Q: What does r2SCAN with HSE06 band edges give for Ca on Ba's site in Ba2CaTeO6 [Fm-3m]?
A: The PL FWHM (300 K, hole capture, initial charge -2) is 0.73 eV.

Task: estimate the r2SCAN result for cubic Laves phase NbCo2.
Answer: imaginary part of the dielectric constant due to interband transitions at 0.5 eV 130, imaginary part of the dielectric constant due to interband transitions at 0.75 eV 103, imaginary part of the dielectric constant due to interband transitions at 1 eV 59, imaginary part of the dielectric constant due to interband transitions at 1.25 eV 49, imaginary part of the dielectric constant due to interband transitions at 1.5 eV 32 and imaginary part of the dielectric constant due to interband transitions at 2 eV 28

Task: estimate the r2SCAN result for hexagonal LiNiGa [P63/mmc, hexagonal].
Answer: mean Bader atomic volume of lithium 3.2 Å3, mean Bader atomic volume of nickel 16.8 Å3 and mean Bader atomic volume of gallium 17.5 Å3

Q: What does HSE06 give for Zr in place of Ti at the interface of Ti5Si3(10-11) on Si(001) (1.69×10¹⁴ per cm²) (remark: the contact is strongly strained; an idealized interface; the same calculation in r2SCAN failed its lab check)?
A: The site energy w.r.t. the main interface site (substituting for Ti, 1st Ti5Si3 atomic layer) is 0.00 eV and the site energy when replacing titanium in the interior of Ti5Si3, with the main interface site taken as zero is 0.31 eV.

Task: estimate the GFN1-xTB (tight binding) result for rhombohedral Pb4ZnSe2Te3 [R3m, rhombohedral].
Answer: lowest zone-center optical phonon frequency (negative if imaginary) 17.63 1/cm

Q: What does r2SCAN give for hexagonal Ti3RhC2 [P63/mmc, hexagonal]?
A: The energy width ΔE of the hyperbolic window is 0.00 eV and the average imaginary part of the interband relative permittivity (800–2500 nm) is 34.

Q: What does r2SCAN+rVV10 give for a film of MgAg(100) on Cu2HgSiS4(110)?
A: The shortest distance across the interface is 2.54 Å and the interface dipole potential is -0.715 eV.

Task: estimate the r2SCAN result for monoclinic MoNiRu [P21/m, monoclinic].
Answer: 44 component of the elastic stiffness tensor in Voigt notation 102 GPa, 55 component of the elastic stiffness tensor in Voigt notation 115 GPa, 66 component of the elastic stiffness tensor in Voigt notation 89.4 GPa, 15 component of the elastic stiffness tensor in Voigt notation -10.1 GPa, 25 component of the elastic stiffness tensor in Voigt notation 12.7 GPa and 35 component of the elastic stiffness tensor in Voigt notation 1.5 GPa

Q: What does r2SCAN give for orthorhombic Fe4O5 [Cmcm, orthorhombic]?
A: The elastic stiffness coefficient c33 is 286 GPa, the elastic stiffness coefficient c44 is 74.1 GPa and the elastic stiffness coefficient c66 is 85.5 GPa.

Q: What does r2SCAN give for tetragonal Nb3Ru5B2 [P4/mbm, tetragonal]?
A: The dimensionless electron–phonon coupling (EPC) strength λ is 0.51, the proportion of the total e-ph coupling strength λ carried by the three lowest-lying branches is 53 %, the superconducting critical temperature T_c is 1.2 K, the anisotropic superconducting transition temperature is 5.6 K, the Tc (McMillan) is 1.3 K and the critical temperature T_c estimated with the Allen–Dynes equation is 1.3 K.

Q: What does r2SCAN give for the (0001) surface of hexagonal FeNb3Se6 [P6322, hexagonal]?
A: The γ_surf is 0.49 J/m2.

Q: What does PBEsol give for Sc6Mg2O [Fm-3m]?
A: The volumetric mass density is 3.04 g/cc, the signed distance to the hull of all other phases (positive above) is 45 meV per atom and the electronic DOS g(E_F) is 1.07 per eV per atom.

Task: estimate the OFR2 result for orthorhombic Ta2NbC3 [Amm2, orthorhombic].
Answer: calculated VBM–CBM gap 0.00 eV

Q: What does HSE06 + spin-orbit coupling give for conduction-band electrons in monoclinic Sr2LaTaO6 [P21/c, monoclinic]?
A: The (PF/τ)_max (300 K) is 14 ×10¹⁰ W/(m K² s), the (PF/τ)_max (600 K) is 35 ×10¹⁰ W/(m K² s) and the (PF/τ)_max (900 K) is 53 ×10¹⁰ W/(m K² s).

Q: What does r2SCAN, from the optical spectrum give for hexagonal La2NdTe3 [P-62m, hexagonal]?
A: The Drude plasma frequency is 1.84 eV.

Task: estimate the r2SCAN result for MgCdBe2Te4 [P3m1].
Answer: harmonic mean of the directional hole effective masses 0.374 m0

Q: What does r2SCAN give for rynersonite (CaTa2O6)?
A: The V_zz(Ca) is 1.87 ×10²¹ V/m², the Ca quadrupolar asymmetry parameter η_Q is 0.20, the magnitude of the Ca quadrupole coupling constant is 1.85 MHz, the highest ν_NQR(Ca) is 0.394 MHz, the V_zz(Ta) is 9.96 ×10²¹ V/m² and the Ta quadrupolar asymmetry parameter η_Q is 0.93.

Task: estimate the HSE06 result for a selenium-on-arsenic antisite defect (Se_As) in triclinic As2Se3 [P-1, triclinic] (site 2i at 0.39 0.69 0.67).
Answer: ε(1+/0) − E_v 0.81 eV, E_c − ε(1+/0) 1.09 eV, ε(0/1-) − E_v 0.92 eV and E_c − ε(0/1-) 0.98 eV

Q: What does r2SCAN give for AlB2-type VB2 [P6/mmm]?
A: The V/N is 7.8 Å^3/atom.
When it is measured, the volume is 7.82 Å³/atom (diffraction).

Task: estimate the HSE06 result for a neutral Pd vacancy (next to 2 Fe and 10 Pd) in FePd7 [Fm-3m] (32-atom cell, Fe-rich) (remark: doubtful: it includes the strain energy of another functional's geometry).
Answer: formation enthalpy 1.18 eV

Q: What does B3LYP give for CsNaCdO2 [C2/m]?
A: The lowest zone-center optical phonon frequency (negative if imaginary) is 22.41 1/cm.

Task: estimate the r2SCAN with HSE06 band edges result for a silicon-on-magnesium antisite defect (Si_Mg) in akimotoite (MgSiO3).
Answer: ε(1-/2-) − E_v 7.84 eV and E_c − ε(1-/2-) 0.29 eV

Task: estimate the HSE06 + spin-orbit coupling result for conduction-band electrons in hexagonal Ba3CrN3 [P63/m, hexagonal].
Answer: (PF/τ)_max (300 K) 1.1 ×10¹⁰ W/(m K² s), (PF/τ)_max (600 K) 1.4 ×10¹⁰ W/(m K² s) and (PF/τ)_max (900 K) 1.7 ×10¹⁰ W/(m K² s)

Task: estimate the r2SCAN+D3(BJ) result for monoclinic GeIBr2 [C2/m, monoclinic].
Answer: calculated VBM–CBM gap 2.43 eV